DFT results

| Crystal | Symmetry | Case | measured | Method | Remark | Result |
|---|---|---|---|---|---|---|
| Be3MgSeTe3 | R3m, rhombohedral | uniaxial strain ∥ [0001]: -2.4% | - | HSE06 hybrid DFT | - | calculated E_gap 2.36 eV |
| C4H4N8O2 | P21/c | at 3 GPa | - | HSE06+D3(BJ) | - | lowest optical-branch frequency at the BZ center (negative for an imaginary mode) 62.52 cm⁻¹ |
| BaMgSi | P4/nmm, tetragonal | - | - | HSE06 hybrid DFT | - | mean density of states in a window of roughly ±0.2 eV centred on E_F 0.077 states/eV per atom |
| Rb2CaCd2O4 | C2/m, monoclinic | - | - | r2SCAN meta-GGA | - | E_hull 29 meV atom⁻¹; atomisation energy per atom 3.56 eV atom⁻¹; ρ_calc 4.90 g/cc |
| SrCeInBr6 | P-31c, trigonal | - | - | r²SCAN+U | - | μ_0M_s 0.032 T |
| Sn2OBr2 | C2/m, monoclinic | - | - | r2SCAN meta-GGA | - | bandgap (r2SCAN, SOC not included) 1.71 eV |
| Zn3Sb4O6F6 | I-43m, cubic | electron carriers | - | r²SCAN+SOC | - | 600 K Seebeck coefficient when doped to 1e+18 carriers per cubic centimeter -575 μV/K; 600 K Seebeck coefficient when doped to 1e+19 carriers per cubic centimeter -378 μV/K; 600 K Seebeck coefficient when doped to 1e+20 carriers per cubic centimeter -190 μV/K; 600 K Seebeck coefficient when doped to 1e+21 carriers per cubic centimeter -57 μV/K |
| Rb2UBr5F | Cm, monoclinic | - | - | r²SCAN+U | - | NN U–F separation 2.08 Å; NN U–Br separation 2.77 Å; NN Rb–F separation 2.97 Å; NN Rb–Br separation 3.45 Å |
| amorphous Na2Si2O5 | - | Ti on Si's site | - | HSE06 hybrid DFT | this method failed its lab check; a learned potential made the glass; HSE06 spreads holes too much in silica; the carrier often lies away from the defect | σ[ε(+1/0)] over sites, level referenced to the VBM 0.23 eV |
| Pd2HfIn | Fm-3m, cubic | - | Debye temperature = 243 K (Heusler, ceramic, calorimetric, specific heat) | r2SCAN meta-GGA | metallic, and in good metals electrons carry most of the heat | κ_e (Wiedemann–Franz, 300 K) 13 W/(m·K); Pugh ratio (K/G) 4.16; speed of longitudinal sound waves 4.19 km s⁻¹; sound velocity v_T (shear mode) 1.79 km s⁻¹; average elastic wave velocity v_m 2.02 km s⁻¹; characteristic Debye temperature Θ 232 K; minimum lattice thermal conductivity 0.64 W/(m·K) |
| ordered Hf0.75Zr0.125Ti0.125 | Amm2, orthorhombic | - | - | r2SCAN meta-GGA | - | NN Hf–Ti separation 3.09 Å; distance between nearest hafnium atoms 3.10 Å; NN Zr–Ti separation 3.10 Å |
| Ti4Ir7Ge6 | Im-3m, cubic | neutral Ge on the Ir site (GeIr) (6-fold site), supercell size: 34 atoms | - | MS-B86bl | - | mean density of states in a window of roughly ±0.4 eV centred on E_F 0.640 states/eV per atom |
| Cs2CoFeS4 | Fddd, orthorhombic | - | - | r²SCAN+rVV10 | - | μ_0M_s 0.051 T; DOS spin polarization at E_F 100 % |
| MnGaCr4S8 | F-43m, cubic | at a temperature of 300 K | - | r2SCAN meta-GGA | - | frequency at which the normalised accumulated lattice thermal conductivity reaches 50% 60 cm⁻¹; frequency at which the normalised accumulated lattice thermal conductivity reaches 90% 150 cm⁻¹ |
| NbWIr2 | Pmmm, orthorhombic | - | - | r2SCAN meta-GGA | - | partial DOS of Nb 4d states at E_F per eV and Nb atom 0.69; partial DOS of W 5d states at E_F per eV and W atom 0.79; partial DOS of Ir 5d states at E_F per eV and Ir atom 0.38 |
| RhPtIn2 | P4/mmm, tetragonal | - | - | r2SCAN meta-GGA | - | number of 5p electrons per indium atom in filled states 2.1; E_F-referenced center of mass of the occupied In 5p partial DOS -4.63 eV |
| Na3CeI6 | C2 | - | - | r²SCAN+U | - | E_hull 5 meV atom⁻¹; ρ_calc 3.96 g/cc |
| Zr2Sn3S7Se3 | P3m1, trigonal | - | - | HSE06+D3(BJ) | - | calculated E_gap 1.11 eV |
| Cu4Au5Zn | P4/mmm, tetragonal | - | - | r2SCAN meta-GGA | - | interband contribution to ε_2 at 3 eV 7.3; interband contribution to ε_2 at 5 eV 4.7 |
| ScTa3C4 | Cmmm, orthorhombic | - | - | r2SCAN meta-GGA | - | formation energy per atom -0.81 eV atom⁻¹ |
| LiSmO2 | P21/c, monoclinic | - | - | HSE06 hybrid DFT | 4f levels left out | calculated E_gap 5.20 eV |
| Cr(110)/monolayer BiOI | - | - | - | r²SCAN+rVV10 with HSE06 band edges | this method failed a lab check: a barrier's change between two contacts, against spectra | φ_Bp 2.662 eV |
| Hf2PdZnGe2 | Pmc21, orthorhombic | - | - | r2SCAN meta-GGA | - | σ_abs/V for a small spherical nanoparticle in water at λ = 400–700 nm 13 μm²/μm³; σ_abs/V for a small spherical nanoparticle in water at λ = 700–1350 nm 5.0 μm²/μm³ |
| ScCu2 | P6/mmm | on the lattice of ScZn2 | - | GGA-PBEsol | - | ρλ perpendicular to the c-axis 7.984 10⁻¹⁶ Ω m²; (ρλ)_c 14.96 10⁻¹⁶ Ω m² |
| Hf2TiCoV4Ge4 | Amm2, orthorhombic | - | - | DFT-LDA | - | mean density of states in a window of roughly ±0.4 eV centred on E_F 0.777 states/eV per atom |
| α-calcium silicon nitride | - | missing N atom (VN), Wyck. 8c, x/a = 0.2, y/b = 0.57, z/c = 0.41 | - | r²SCAN with HSE06 band edges | further charges may be stable | PL band width W(300 K) for electron capture by the +3 state 0.76 eV |
| Ni2BiS | Pmma, orthorhombic | - | - | r²SCAN+rVV10 | - | electric field gradient V_zz at Bi -70.0 ×10²¹ V/m²; electric field gradient asymmetry η at the bismuth nucleus 0.08; absolute value of the nuclear quadrupole coupling constant of bismuth 715 MHz; position of the highest-frequency peak in the bismuth NQR spectrum 119 MHz; electric field gradient V_zz at S 2.31 ×10²¹ V/m²; electric field gradient asymmetry η at the sulfur nucleus 0.82 |
| SrMgAsF | P4/nmm, tetragonal | - | - | r2SCAN meta-GGA | - | electric field gradient V_zz at Sr 3.46 ×10²¹ V/m²; electric field gradient asymmetry η at the strontium nucleus 0.00; absolute value of the nuclear quadrupole coupling constant of strontium 25.5 MHz; position of the highest-frequency peak in the strontium NQR spectrum 4.25 MHz; electric field gradient V_zz at Mg 0.191 ×10²¹ V/m²; electric field gradient asymmetry η at the magnesium nucleus 0.00 |
| Tl8SnO6 | R-3, rhombohedral | - | - | r²SCAN+rVV10 | - | NN Sn–O separation 2.10 Å; NN Tl–O separation 2.33 Å |
| C10H8F6N8O | Cc | - | - | r²SCAN+rVV10 | - | number of 2p electrons per carbon atom in filled states 2.1; occupied C 2p band center relative to the valence band maximum -6.22 eV; number of 1s electrons per hydrogen atom in filled states 0.6; occupied H 1s band center relative to the valence band maximum -6.65 eV; number of 2p electrons per oxygen atom in filled states 4.6; occupied O 2p band center relative to the valence band maximum -3.65 eV |
| YAgSn2Se4 | P2/m, monoclinic | - | - | r²SCAN+SOC | The undoped crystal's own electrons and holes change the coefficient by 10 μV/K or more up to 10¹⁸ per cm³ at 600 K and up to 10¹⁹ at 900 K, and the second set's often at heavier doping and lower temperature too. Those values hang on the gap, and on giving electrons and holes the same relaxation time. r2SCAN usually makes a gap too narrow. HSE06 gives these bands a gap of 0.90 eV | intrinsic Seebeck coefficient at 300 K with DOS scattering -371 μV/K; intrinsic Seebeck coefficient at 900 K with DOS scattering 82 μV/K |
| TiAl3-type NbGa3 (101) | - | Ga termination above Nb | - | r2SCAN meta-GGA | - | work function 4.49 eV |